Simulation summary

In experiments on PbTe (Fm-3m), the shear modulus is 22 GPa (cubic, polycrystal, 293 K), the Young's modulus is 54.1 GPa (rock salt, ultrasonic sound velocity), the C11 is 107.2 GPa (altaite, 298 K), the C12 is 7.64 GPa (altaite, 298 K) and the C44 is 13 GPa (rock salt, 300 K). PET-OMAD-S (machine-learned potential) predicts that rock salt lead(II) telluride (Fm-3m) has a VRH shear modulus G of 19.82 GPa, a polycrystalline Young's modulus (Hill) of 50.95 GPa, an elastic tensor component C11 of 114.9 GPa, an elastic tensor component C12 of 1.93 GPa, an elastic tensor component C44 of 8.03 GPa and a max. Γ phonon freq. (computed cell) of 71.52 cm-1.
EAM (force field) gives trigonal PtCuAl (P3m1) (remark: doubtful: it relaxed to a cell whose proportions differ from the given one's by over 8%) a VRH shear modulus G of 45.95 GPa, a polycrystalline Young's modulus (Hill) of 124.9 GPa, an elastic tensor component C11 of 236.1 GPa, an elastic tensor component C12 of 129.9 GPa, an elastic tensor component C13 of 96.81 GPa and an elastic tensor component C33 of 214.8 GPa.
PET-OMAD-S (machine-learned potential) predicts that cubic nickel antimonide sulfide (P213) has a VRH shear modulus G of 58.35 GPa, a polycrystalline Young's modulus (Hill) of 148.3 GPa, an elastic tensor component C11 of 195.1 GPa, an elastic tensor component C12 of 64.32 GPa, an elastic tensor component C44 of 54.07 GPa and a Poisson's ratio (Hill) of 0.271.
MACE-MPA-0 (machine-learned potential) predicts that tetragonal MgSnSe2 (P4/mmm) has a VRH shear modulus G of 21.88 GPa, a polycrystalline Young's modulus (Hill) of 57.40 GPa, an elastic tensor component C11 of 78.97 GPa, an elastic tensor component C12 of 44.39 GPa, an elastic tensor component C13 of 30.22 GPa and an elastic tensor component C33 of 89.43 GPa.
DFT (PBE) gives tetragonal InAlN2 (P4/mmm) a VRH shear modulus G of 127.2 GPa, a polycrystalline Young's modulus (Hill) of 312.7 GPa, an elastic tensor component C11 of 392.4 GPa, an elastic tensor component C12 of 47.84 GPa and an elastic tensor component C13 of 136.4 GPa.
DFT (PBEsol) gives xenotime yttrium orthophosphate a VRH shear modulus G of 63.90 GPa, a polycrystalline Young's modulus (Hill) of 167.4 GPa, an elastic tensor component C11 of 271.2 GPa, an elastic tensor component C12 of 31.32 GPa and an elastic tensor component C13 of 97.69 GPa.
PET-OMAD-S (machine-learned potential) gives minrecordite CaZnC2O6 a VRH shear modulus G of 38.00 GPa, a polycrystalline Young's modulus (Hill) of 100.9 GPa, a max. Γ phonon freq. (computed cell) of 1398 cm-1, an enthalpy of mixing ΔH_mix from the R-3c end members CaCO3 and ZnCO3 of 0.343 meV per atom, a Poisson's ratio (Hill) of 0.327 and a longitudinal sound velocity v_l (polycrystalline) of 6.486 km s⁻¹.
MACE-MPA-0 (machine-learned potential) gives rhombohedral ScIn2AlO6 (R3) a VRH shear modulus G of 78.35 GPa, a polycrystalline Young's modulus (Hill) of 203.3 GPa, an elastic tensor component C11 of 300.2 GPa, an elastic tensor component C12 of 136.0 GPa, an elastic tensor component C13 of 100.6 GPa and an elastic tensor component C33 of 247.1 GPa.
DFT-LDA predicts that orthorhombic rubidium tantalate (Amm2) (remark: doubtful: the cell is unstable against strain in DFT) has a VRH shear modulus G of 112.6 GPa, a polycrystalline Young's modulus (Hill) of 282.5 GPa, a Poisson's ratio (Hill) of 0.255, a longitudinal sound velocity v_l (polycrystalline) of 6.454 km s⁻¹, an isotropic aggregate V_S of 3.702 km s⁻¹ and a Debye temperature from elastic wave velocities of 524.6 K.
DFT (PBEsol) predicts that rhombohedral sodium lanthanum oxide (R-3m) has a VRH shear modulus G of 35.52 GPa, a polycrystalline Young's modulus (Hill) of 91.05 GPa, an elastic tensor component C11 of 179.5 GPa, an elastic tensor component C12 of 66.10 GPa and an elastic tensor component C13 of 31.64 GPa.
As measured, FeCoNi (alloy, Fm-3m) has a shear modulus of 65 GPa (isotropic average from single-crystal sound velocities), a Young's modulus of 174 GPa (isotropic average from single-crystal sound velocities) and a Poisson's ratio of 0.34 (isotropic average from single-crystal sound velocities). EAM (force field) gives FeCoNi (Imm2) a VRH shear modulus G of 54.38 GPa, a polycrystalline Young's modulus (Hill) of 146.1 GPa, a Poisson's ratio (Hill) of 0.343, a longitudinal sound velocity v_l (polycrystalline) of 5.157 km s⁻¹, an isotropic aggregate V_S of 2.519 km s⁻¹ and a Debye temperature from elastic wave velocities of 376.5 K.
PET-OMAD-S (machine-learned potential) gives trigonal CaMg2Bi2 (P-3m1) (P = 1 GPa) a VRH shear modulus G of 25.77 GPa, a polycrystalline Young's modulus (Hill) of 63.80 GPa, an elastic tensor component C11 of 77.94 GPa, an elastic tensor component C12 of 28.77 GPa, an elastic tensor component C13 of 22.61 GPa and an elastic tensor component C33 of 64.08 GPa.
PET-OMat-S (machine-learned potential) predicts that trigonal HfNb2CN2 (P-3m1) has a VRH shear modulus G of 125.0 GPa, a polycrystalline Young's modulus (Hill) of 318.0 GPa, an elastic tensor component C11 of 391.3 GPa, an elastic tensor component C12 of 129.4 GPa, an elastic tensor component C13 of 174.3 GPa and an elastic tensor component C33 of 356.9 GPa.
In the lab, unstrained AlSb (F-43m) shows a shear modulus of 32.5 GPa (isotropic average) and a Poisson's ratio of 0.268 (isotropic average of measured elastic constants). In the lab, unstrained AlSb (zincblende, F-43m) shows a Young's modulus of 79.4 GPa (isotropic polycrystal average). DFT (PBEsol) predicts that B3 aluminium antimonide (+1.5% isotropic strain within the (001) plane) has a VRH shear modulus G of 28.91 GPa, a polycrystalline Young's modulus (Hill) of 72.76 GPa, an energy relative to the unstrained structure of 3.289 meV per atom, an average in-plane stress (tensile positive) of 1.156 GPa and a Poisson's ratio (Hill) of 0.259.
DFT-LDA predicts that SrCaO2 (P4/mmm) has a VRH shear modulus G of 72.68 GPa, a polycrystalline Young's modulus (Hill) of 180.0 GPa, a max. Γ phonon freq. (computed cell) of 388.5 cm-1, an enthalpy of mixing ΔH_mix from the Fm-3m end members SrO and CaO of 55.20 meV per atom, a Poisson's ratio (Hill) of 0.238 and a longitudinal sound velocity v_l (polycrystalline) of 6.866 km s⁻¹.
Measurements on SrCl2 (Fm-3m) find a shear modulus of 14.69 GPa (fluorite, 300 K, Hill average from single-crystal constants, resonance), a C11 of 70.2 GPa, a C12 of 17.3 GPa (195 K, ultrasonic pulse echo), a C44 of 9.72 GPa (195 K, ultrasonic pulse echo) and a Poisson's ratio of 0.327 (fluorite, 298 K, Hill average of single-crystal constants, Brillouin scattering elastic constants). PET-OMAD-S (machine-learned potential) gives fluorite-type SrCl2 (Fm-3m) a VRH shear modulus G of 14.50 GPa, a polycrystalline Young's modulus (Hill) of 38.43 GPa, an elastic tensor component C11 of 70.65 GPa, an elastic tensor component C12 of 19.53 GPa, an elastic tensor component C44 of 9.74 GPa and a Poisson's ratio (Hill) of 0.325.
DFT (PBEsol) predicts that α-lithium gallium oxide has a VRH shear modulus G of 82.22 GPa, a polycrystalline Young's modulus (Hill) of 204.9 GPa, an elastic tensor component C11 of 336.6 GPa, an elastic tensor component C12 of 99.50 GPa and an elastic tensor component C13 of 43.22 GPa.
PET-OMAD-S (machine-learned potential) gives ZnCd3Te4 (P-43m) a VRH shear modulus G of 16.08 GPa, a polycrystalline Young's modulus (Hill) of 42.81 GPa, a max. Γ phonon freq. (computed cell) of 168.2 cm-1, an enthalpy of mixing ΔH_mix from the F-43m end members CdTe and ZnTe of 6.550 meV per atom, a Poisson's ratio (Hill) of 0.331 and a longitudinal sound velocity v_l (polycrystalline) of 3.309 km s⁻¹.
PET-OMAD-S (machine-learned potential) predicts that 3R-YCuO2 has a VRH shear modulus G of 54.25 GPa, a polycrystalline Young's modulus (Hill) of 142.0 GPa, an elastic tensor component C11 of 195.4 GPa, an elastic tensor component C12 of 56.85 GPa, an elastic tensor component C13 of 89.05 GPa and an elastic tensor component C33 of 285.3 GPa.
PET-OMAD-S (machine-learned potential) gives Y4Bi3As (Pm-3m) a VRH shear modulus G of 36.18 GPa, a polycrystalline Young's modulus (Hill) of 91.14 GPa, a max. Γ phonon freq. (computed cell) of 167.8 cm-1, an enthalpy of mixing ΔH_mix from the Fm-3m end members YAs and YBi of 63.45 meV per atom, a Poisson's ratio (Hill) of 0.260 and a longitudinal sound velocity v_l (polycrystalline) of 3.820 km s⁻¹.
PET-OMAD-S (machine-learned potential) gives Al3SbAs2 (I-4m2) a VRH shear modulus G of 32.39 GPa, a polycrystalline Young's modulus (Hill) of 82.43 GPa, an elastic tensor component C11 of 109.1 GPa, an elastic tensor component C12 of 26.32 GPa, an elastic tensor component C13 of 46.33 GPa and an elastic tensor component C33 of 87.73 GPa.
DFT (PBEsol) predicts that 3R-copper scandium oxide has a VRH shear modulus G of 47.09 GPa, a polycrystalline Young's modulus (Hill) of 127.8 GPa, an elastic tensor component C11 of 218.7 GPa, an elastic tensor component C12 of 72.17 GPa and an elastic tensor component C13 of 109.9 GPa.
As measured, HgS (cinnabar, P3121) has a longitudinal speed of sound of 2.4 km/s and a transverse speed of sound of 1.27 km/s. DFT (PBEsol) gives orthorhombic mercuric sulfide (Cmc21) a VRH shear modulus G of 15.75 GPa, a polycrystalline Young's modulus (Hill) of 43.44 GPa, a max. Γ phonon freq. (computed cell) of 284.2 cm-1, a Poisson's ratio (Hill) of 0.379, a longitudinal sound velocity v_l (polycrystalline) of 3.266 km s⁻¹ and an isotropic aggregate V_S of 1.443 km s⁻¹.
In experiments on ZnSe (F-43m), the shear modulus is 29.1 GPa and the Young's modulus is 69 GPa. DFT (PBEsol) gives wurtzite ZnSe (P63mc) a VRH shear modulus G of 27.95 GPa, a polycrystalline Young's modulus (Hill) of 73.44 GPa, an elastic tensor component C11 of 105.3 GPa, an elastic tensor component C12 of 50.79 GPa and an elastic tensor component C13 of 38.64 GPa.
DFT (PBEsol) predicts that SrZnSbF (P4/nmm) has a VRH shear modulus G of 11.72 GPa, a polycrystalline Young's modulus (Hill) of 32.65 GPa, an elastic tensor component C11 of 105.4 GPa, an elastic tensor component C12 of 28.53 GPa, an elastic tensor component C13 of 35.03 GPa and an elastic tensor component C33 of 61.84 GPa.
PET-OMat-S (machine-learned potential) gives trigonal WMoC (P3m1) a VRH shear modulus G of 139.4 GPa, a polycrystalline Young's modulus (Hill) of 358.5 GPa, an elastic tensor component C11 of 465.1 GPa, an elastic tensor component C12 of 148.3 GPa, an elastic tensor component C13 of 199.6 GPa and an elastic tensor component C33 of 494.0 GPa.
DFT (PBEsol) gives CuAu-ordered Ga2AsSb (P-4m2) a VRH shear modulus G of 34.86 GPa, a polycrystalline Young's modulus (Hill) of 87.25 GPa, an elastic tensor component C11 of 109.9 GPa, an elastic tensor component C12 of 23.49 GPa, an elastic tensor component C13 of 41.94 GPa and an elastic tensor component C33 of 92.23 GPa.
DFT (PBEsol) predicts that cubic NaGe3 (Pm-3m) has a VRH shear modulus G of 18.67 GPa, a polycrystalline Young's modulus (Hill) of 50.38 GPa, an elastic tensor component C11 of 77.52 GPa, an elastic tensor component C12 of 45.01 GPa, an elastic tensor component C44 of 20.47 GPa and a Poisson's ratio (Hill) of 0.350.
PET-OMAD-S (machine-learned potential) predicts that chalcopyrite copper aluminum telluride has a VRH shear modulus G of 21.22 GPa, a polycrystalline Young's modulus (Hill) of 56.56 GPa, an elastic tensor component C11 of 73.21 GPa, an elastic tensor component C12 of 47.24 GPa, an elastic tensor component C13 of 48.00 GPa and an elastic tensor component C33 of 73.66 GPa.
DFT (PBEsol) predicts that tetragonal Ga2NAs (P-4m2) has a VRH shear modulus G of 48.47 GPa, a polycrystalline Young's modulus (Hill) of 126.0 GPa, an elastic tensor component C11 of 158.0 GPa, an elastic tensor component C12 of 78.77 GPa, an elastic tensor component C13 of 81.61 GPa and an elastic tensor component C33 of 146.2 GPa.
SevenNet-0 (machine-learned potential) gives rhombohedral CrMoN2 (R-3m) (remark: not the ground state) a VRH shear modulus G of 54.76 GPa, a polycrystalline Young's modulus (Hill) of 150.5 GPa, an elastic tensor component C11 of 272.4 GPa, an elastic tensor component C12 of 159.4 GPa, an elastic tensor component C13 of 178.8 GPa and an elastic tensor component C33 of 225.0 GPa.
PET-OMat-S (machine-learned potential) predicts that PtCuAl3 (P3m1) has a VRH shear modulus G of 64.11 GPa, a polycrystalline Young's modulus (Hill) of 163.7 GPa, an elastic tensor component C11 of 202.2 GPa, an elastic tensor component C12 of 84.79 GPa, an elastic tensor component C13 of 64.84 GPa and an elastic tensor component C33 of 271.0 GPa.